Cu4OF6 [P1] by r2SCAN → E_f -1.60 eV per atom
Ni3Sn-type LaAl3 by vdW-DF2 → E_f -0.51 eV per atom [expt.: formation enthalpy -176 kJ/mol (powder, direct calorimetry)]
Ti2Se3 [Cc] by r2SCAN → E_f -1.35 eV per atom
Mg2In6Ga [No. 12] by r2SCAN → E_f -0.02 eV per atom
Sc3Sn [No. 59] by r2SCAN → E_f -0.49 eV per atom
Sc5C [No. 166] by r2SCAN → E_f -0.25 eV per atom
La5Cu4As4O4Cl2 [I4/mmm] by r2SCAN → E_f -2.14 eV per atom
Sb3Te2 [No. 166] by r2SCAN → E_f -0.04 eV per atom
Lu4Zr3O12 [No. 2] by r2SCAN → E_f -3.82 eV per atom
LaMn6Ge6 [No. 71] by r2SCAN → E_f -0.24 eV per atom
HfWSe4 [No. 12] by rVV10 → E_f -0.68 eV per atom
Sc3MgSi [Cmcm] by r2SCAN → E_f -0.31 eV per atom